DFT results

At the rev-vdW-DF2 level, AlSeCl (P3m1) shows a bulk modulus of 24 GPa. At the r2SCAN+rVV10 with HSE06 band edges level, the V<sub>Mg</sub> defect in Mg<sub>3</sub>ZnSe<sub>4</sub> (P-43m) (remark: further charges may be stable) shows an emission width at 300 K (electron capture at charge -1) of 0.41 eV. According to vdW-DF-cx, calcite-type GaBO3 (R-3c) has a lattice constant a of 4.601 Å and a lattice constant c of 14.194 Å. Experiment gives it a = 4.571, c = 14.192 Å (single crystal, 293 K, single-crystal X-ray diffraction). According to r2SCAN+rVV10, ZnBrCl (Cmc2<sub>1</sub>) has a mean Bader charge (Zn) of 1.11 e, a mean Bader charge (Br) of -0.50 e and a mean Bader charge (Cl) of -0.60 e.